DFT results

Li<sub>3</sub>Ga<sub>2</sub> (R-3m)
functional: DFT (PBEsol)
volume: 15 Å³ per atom
observed: volume 15.30 Å³/atom (diffraction)

WS<sub>2</sub>, ultrathin sheet, 180°-twisted bilayer, S-on-W stacking
functional: MACE-MPA-0+D3(BJ) (machine-learned potential)
binding energy of the two layers: 0.595 J/m²

B<sub>3</sub>N<sub>2</sub>P (I-4m2), +2% equibiaxial strain in (100), other strain components zero
functional: AM05
theoretical band gap: 0.9 eV

PtAuInSn (P3m1)
functional: DFT (PBEsol)
resistivity at 300 K of a square wire 8 nm wide: 17.0 μΩ cm

NaSbSSe (R3m), point defect Sb<sub>i</sub><sup>0</sup>, supercell size: 28 atoms, reference: pure elements
functional: PET-OMat-S (machine-learned potential)
defect formation energy: 2.4 eV

cubic ReO<sub>3</sub>
functional: r2SCAN meta-GGA
volume: 13 Å³ per atom
observed: volume 13.02 Å³/atom (diffraction)

SrCdGe (P6<sub>3</sub>/mmc), nonmagnetic calculation
functional: r2SCAN meta-GGA
density: 5.55 g/cm³
cohesive energy: 2.82 eV/atom
states at Fermi level: 0.04 per eV per atom

Ce<sub>3</sub>TiBi<sub>5</sub> (P6<sub>3</sub>/mcm)
functional: a learned potential, quasi-harmonic to first order, on a structure that the potential relaxed and DFT didn't
mean linear thermal expansion at 300 K by a learned potential: 13.4 10⁻⁶/K
mean linear thermal expansion from 300 to 1000 K by a learned potential: 13.6 10⁻⁶/K
mean Grüneisen parameter at 300 K by a learned potential: 1.81
thermal pressure coefficient at 300 K by a learned potential: 2.60 MPa/K
thermal expansion along a at 300 K by a learned potential: 11.3 10⁻⁶/K
thermal expansion along b at 300 K by a learned potential: 11.3 10⁻⁶/K

Zr<sub>2</sub>TaWN<sub>2</sub> (P4mm)
functional: DFT (PBEsol)
lowest optical phonon at the zone centre (negative if imaginary): 65.97 cm⁻¹

Ba<sub>2</sub>ScSbO<sub>6</sub> (Fm-3m)
functional: DFT (PBE)
density: 6.26 g/cm³
energy above competing phases: -101 meV/atom
cohesive energy: 5.58 eV/atom
observed: Ba2ScSbO6 (tetragonal): density 6.54 g/cm³

YRhTe (F-43m)
functional: HSE06 hybrid DFT
theoretical least direct gap: 0.96 eV

CsZr<sub>2</sub>Cl<sub>9</sub> (P-6m2)
functional: DFT (PBE)
density: 2.32 g/cm³
cohesive energy: 4.10 eV/atom

HfTe<sub>2</sub> (P-3m1), ultrathin sheet, 5-layer stack
functional: PBE+D3(BJ)
cleavage energy: 0.6 J/m²

MoSi<sub>3</sub>C<sub>4</sub> (P3m1)
functional: PET-MAD-S 1.6 (machine-learned potential)
bulk modulus: 209 GPa

Ra<sub>2</sub>PdZrO<sub>6</sub> (Fm-3m)
functional: r2SCAN meta-GGA
density: 8.69 g/cm³
energy above competing phases: 42 meV/atom
cohesive energy: 5.50 eV/atom

LiLaAl<sub>2</sub> (Fm-3m)
functional: r2SCAN meta-GGA
net moment: 0.0 μB per atom

SnWO<sub>4</sub> (Pmmn)
functional: DD-r2SCANH with spin-orbit coupling
theoretical band gap: 4.9 eV
observed: SnWO4 (β, cubic, P213): band gap 2.6 eV

Cs3Cr2F12 (R3m)
functional: r2SCAN+U
remark: the magnetic order is undecided
net moment: 0.2 μB per atom

SrZnCl<sub>4</sub> (I4<sub>1</sub>/a)
functional: r2SCAN+U, scaled to measurement
energy of Mn²⁺'s emission from r2SCAN+U: 2.34 eV

TlF-I (P4/nmm)
functional: rev-vdW-DF2
density: 8.48 g/cm³
energy above competing phases: -205 meV/atom
observed: TlF (orthorhombic, Pbcm): density 8.36 g/cm³

Sn2GeAs2 (P-3m1)
functional: r2SCAN meta-GGA
density: 5.31 g/cm³
energy above competing phases: 22 meV/atom
cohesive energy: 3.27 eV/atom
states at Fermi level: 0.007 per eV per atom

Nb<sub>3</sub>Mo<sub>2</sub>N<sub>6</sub> (P-6m2)
functional: DFT (PBE)
density: 8.02 g/cm³
energy above competing phases: 61 meV/atom
cohesive energy: 6.68 eV/atom
states at Fermi level: 0.24 per eV per atom

rock-salt HfC (Fm-3m)
functional: DFT (PBEsol)
volume: 12 Å³ per atom

CaF2-type CoSi<sub>2</sub>
functional: GFN1-xTB (tight binding)
lowest optical phonon at the zone centre (negative if imaginary): 308.2 cm⁻¹

FeB<sub>3</sub> (C2/m)
functional: r2SCAN meta-GGA
remark: the magnetic order is undecided
net moment: 0.0 μB per atom

TiNiSi-type MnCoSi
functional: DFT (PBE)
density: 6.59 g/cm³
energy above competing phases: 14 meV/atom
cohesive energy: 4.93 eV/atom
states at Fermi level: 0.68 per eV per atom

Pb<sub>5</sub>HgS<sub>3</sub>Te<sub>3</sub> (P3m1)
functional: PET-MAD-S 1.6 (machine-learned potential)
remark: without LO-TO splitting
top optical phonon: 249 cm⁻¹

CsAlH<sub>4</sub> (Pnma)
functional: r2SCAN+rVV10
density: 2.40 g/cm³
energy above competing phases: -9 meV/atom
cohesive energy: 2.61 eV/atom

CrF<sub>2</sub> (P2<sub>1</sub>/c)
functional: r2SCAN+U+rVV10
largest atomic moment: 3.11 μB
magnetisation: 1.21 T
lead of parallel spins over the best other order: 2.1 meV per magnetic atom
observed: ordered moment 3.96 μB (for Cr, 4.2 K)

Pb<sub>2</sub>SeS (P4/mmm)
functional: DFT (PBEsol)
bulk modulus: 56 GPa

KLaO<sub>2</sub> (R-3m)
functional: r2SCAN meta-GGA
energy of formation: -2.9 eV per atom

IrRh (P4/mmm)
functional: DFT (PBEsol)
bulk modulus: 346 GPa